Calculated properties

At the DFT-r2SCAN level, Si (Cm) shows a shear modulus of elasticity of 50.7 GPa, an elastic modulus of 127 GPa, a Poisson's ratio of 0.26, a density ρ of 2.18 g/cm3, a bulk modulus of 87.0 GPa and an A^U of 0.16. Measurements on Si (Fd-3m) find a shear modulus of 64.1 GPa, a Young's modulus of 160 GPa (298 K), a Poisson's ratio of 0.279 and a bulk modulus of 99 GPa (experimental reference value). Measurements on Si (diamond, Fd-3m) find a density of 2.329 g/cm³ (300 K).
According to DFT-r2SCAN, AlGaMgO$_4$ (P4$_1$22) has an energy above hull (E$_{hull}$) of 30 meV/atom, an atomisation energy per atom of 5.60 eV/atom and a density ρ of 4.44 g/cm3.
At the DFT-r2SCAN level, BaGa$_4$ (I4/mmm) shows an Im ε$_{inter}$ at ħω = 3 eV of 19 and an Im ε$_{inter}$ at ħω = 5 eV of 5.4.
At the DFT-r2SCAN level, La2Sn5 on Si(001) shows an areal energy density of the interface of 0.62 J m⁻².
At the r2SCAN+rVV10 level, K2NaInP2 (Ibam) shows an elastic tensor component C$_{11}$ of 50.3 GPa, an elastic tensor component C$_{12}$ of 18.3 GPa, an elastic tensor component C$_{13}$ of 11.7 GPa, an elastic tensor component C$_{22}$ of 48.1 GPa, an elastic tensor component C$_{23}$ of 19.4 GPa and an elastic tensor component C$_{33}$ of 56.4 GPa.
At the vdW-DF-cx level, Bi$_2$Te$_3$ (P6$_3$/mmc) shows a mean atomic volume of 34.0 Å^3/atom. In the lab, Bi2Te3 (R-3m) shows a volume of 33.95 Å³/atom (diffraction).
At the rVV10 level, a two-dimensional (2D) nanosheet of FGaS (R3m) (number of layers: 4) shows an energy of cleavage of 1.11 J m⁻².
According to SevenNet-0 (machine-learned potential), Hf$_4$Mo$_3$ (R$\bar{3}$m) (at the lattice parameters of Nb$_4$Mo$_3$) has a Hill shear modulus of 10.36 GPa, a Young's modulus (Voigt–Reuss–Hill average) of 30.56 GPa, a stiffness matrix element C11 of 231.7 GPa, a stiffness matrix element C12 of 216.3 GPa, a stiffness matrix element C13 of 187.4 GPa and a stiffness matrix element C33 of 217.9 GPa.